Simulation summary

With r2SCAN, we obtain for the (110) Ir5 V4 W1 surface (space group P4/mmm) (7.7 Å thick) a theoretical band gap Eg of 0.00 eV.

With r2SCAN, we obtain for La2 Pd6 Sb1 (space group C2/m) an elastic constant C46 of -6.0 GPa.

Calculations on HfV2O6 (space group C2/m) (start: r²SCAN) with spin-polarised G₀W₀@r²SCAN yield an E(lowest empty d) − E_CBM (G0W0, r2SCAN starting point) of 0.00 eV.

Calculations on B1 Rh2 (space group Pnma) with r2SCAN yield a Rh 4d contribution to N(EF) in states per eV per Rh atom of 1.06 and a B 2p contribution to N(EF) in states per eV per B atom of 0.096.

Calculations on the (110) surface of Cu2GaAlSe2S2 (space group C2) (ending in Se over Al, from the bulk band edges) with r2SCAN yield a surface ionization potential of 5.24 eV.

Calculations on As1 Bi1 Se2 Te1 (space group R3m) with HSE06+D3 yield a theoretical Eg^dir of 0.38 eV, a crystallographic density Dx of 7.36 g/cm^3 and a decomposition energy (negative if stable) of 6 meV atom⁻¹.

Calculations on Bi1 C2 Pb1 Sc4 (space group P-6m2) with r2SCAN yield a barycentre of the filled part of the C 2p band referenced to the Fermi energy of -2.32 eV, a number of electrons in occupied 6s states per Bi atom of 1.8, a barycentre of the filled part of the Bi 6s band referenced to the Fermi energy of -11.45 eV, a number of electrons in occupied 6p states per Bi atom of 3.6 and a barycentre of the filled part of the Bi 6p band referenced to the Fermi energy of -3.22 eV.

With r²SCAN+rVV10, we obtain for the (101) Ge1 La4 Se3 surface (space group I4/mmm) (half a plane of LaSe termination above LaSe and LaGe) a surface energy of 1.03 J m-2.

With PBEsol, we obtain for Ge1 O6 Sn1 Zr1 (space group Cm) a volume per atom of 12.2 Å³ per atom.

Experiment gives Se1 Sn1 (SOL-B) a formation enthalpy of -22.6 kcal/mol (298 K). Calculations on Se1 Sn1 (space group I4mm) with r²SCAN+rVV10 yield a formation energy from the elements of -0.44 eV atom⁻¹.

With r2SCAN, we obtain for the (331) Cu1 Li2 Sn1 surface (space group F-43m) a surface energy of 0.82 J m-2.

Calculations on the (0001) Hf2 Mn3 Ta1 surface (space group P-3m1) (non-spin-polarized) with PBEsol yield a surface energy of 2.84 J m-2.

Calculations on Ag1 F4 Li1 O4 V2 (space group P2/c) with r2SCAN yield an elastic constant C44 of 38.2 GPa, an elastic constant C55 of 29.7 GPa, an elastic constant C66 of 15.8 GPa, an elastic constant C15 of 4.3 GPa, an elastic constant C25 of 0.0 GPa and an elastic constant C35 of 5.9 GPa.

Calculations on LiCaAs (space group Pnma) with r2SCAN yield a theoretical band gap Eg of 1.55 eV.

With HSE06 + SOC, we obtain for electrons as charge carriers in ordered CaSe₀.₅S₀.₅ (space group P4/nmm) a thermopower S with 1e+18 carriers/cm³ at 900 K of -635 μV K⁻¹, a thermopower S with 1e+19 carriers/cm³ at 900 K of -437 μV K⁻¹, a thermopower S with 1e+20 carriers/cm³ at 900 K of -244 μV K⁻¹ and a thermopower S with 1e+21 carriers/cm³ at 900 K of -89 μV K⁻¹.

Calculations on Ca1 Li1 N1 Sn1 (space group I4mm) with HSE06 yield a bandgap calculated with spin–orbit coupling (SOC) of 0.00 eV.

Calculations on YScH2O2 (space group I-42d) with r2SCAN yield a formation energy from the elements of -2.42 eV atom⁻¹.

With r2SCAN, we obtain for Y2Pt3Al (space group P63/mmc) an ε2^inter(0.5 eV) of 75, an ε2^inter(0.75 eV) of 31, an ε2^inter(1 eV) of 29, an ε2^inter(1.25 eV) of 29, an ε2^inter(1.5 eV) of 24 and an ε2^inter(2 eV) of 19.

With r2SCAN, we obtain for Au1 Ru5 Sc6 (space group Immm) (remark: metallic, and in good metals electrons carry most of the heat) a B/G ratio of 2.36, a longitudinal sound velocity of 5.34 km s⁻¹, a shear sound velocity of 2.78 km s⁻¹, an average speed of sound of 3.11 km s⁻¹, a Debye temperature (ΘD) of 362 K and a minimum phonon thermal conductivity of 0.93 W/m-K.

With HSE06, we obtain for Ba2 N8 Sr1 U3 (space group R3m) a theoretical Eg^dir of 2.52 eV, a bandgap calculated with spin–orbit coupling (SOC) of 2.14 eV and a theoretical lowest direct bandgap including spin-orbit interaction of 2.22 eV.

With r2SCAN, we obtain for Ba3 Mg2 (space group P-3m1) a volume per atom of 49.6 Å³ per atom.

With r2SCAN, we obtain for filled skutterudite CaFe₄Sb₁₂ a crystallographic density Dx of 7.36 g/cm^3, a decomposition energy (negative if stable) of 47 meV atom⁻¹, a cohesive energy of 3.10 eV atom⁻¹ and a density of states at the Fermi level of 0.25 per eV per atom.

With MS0, we obtain for Bi1 O4 Sb1 (space group I4₁/amd) (remark: doubtful) an electron effective mass of 1.30 m_0.

Calculations on Ag7 Cu2 (space group R-3) with r²SCAN+rVV10 yield a formation energy from the elements of 0.08 eV atom⁻¹.

With r2SCAN, we obtain for La3 Pt1 Sr1 (space group P2₁/m) a volume per atom of 37.8 Å³ per atom.

Calculations on wolframite-type NiMoO₄ (space group P2/c) ((001) plane strained biaxially by -3%, remaining dimensions unchanged) with r2SCAN (remark: not the ground state) yield a minimum optical phonon frequency ω_min at the Γ point (imaginary modes negative) of 122.2 cm-1.

With r2SCAN, we obtain for the (110) Ag1 Cu1 O4 Sr2 surface (space group P4/mmm) (O termination above 2 Sr) a work function of 2.77 eV.

Calculations on Se8 Sn2 Zr3 (space group C2/m) with r²SCAN+rVV10 yield a modulus of elasticity in shear of 15.2 GPa, a Young's modulus of 40.5 GPa, a lateral contraction ratio ν of 0.33, a crystallographic density Dx of 5.29 g/cm^3, a modulus of hydrostatic compression of 40.2 GPa and a universal anisotropy index A^U of 3.9.

Experimentally, unstrained Si (4-layer polytype, P63/mmc) has a band gap of 1.2 eV (optical transmission). Calculations on hexagonal diamond Si (space group P6₃/mmc) (biaxially strained by -2% in the (11-20) plane) with HSE06 yield a theoretical band gap Eg of 0.45 eV.

With r²SCAN+U, we obtain for O12 P4 W1 (space group C2/c) an EFG tensor eigenvalue Vzz for W of -26.0 ×10²¹ V/m² and a W quadrupolar asymmetry parameter ηQ of 0.92.

Calculations on the (001) surface of BaMg2(BO3)2 (space group P-1) (ending in MgO over B, from the bulk band edges) with r2SCAN yield a surface ionization potential of 5.57 eV.

Calculations on p-type conduction in Bi1 F5 Sr1 (space group C2/c) with r²SCAN + SOC yield a thermopower S with 1e+18 carriers/cm³ at 600 K of 694 μV K⁻¹, a thermopower S with 1e+19 carriers/cm³ at 600 K of 495 μV K⁻¹, a thermopower S with 1e+20 carriers/cm³ at 600 K of 297 μV K⁻¹ and a thermopower S with 1e+21 carriers/cm³ at 600 K of 104 μV K⁻¹.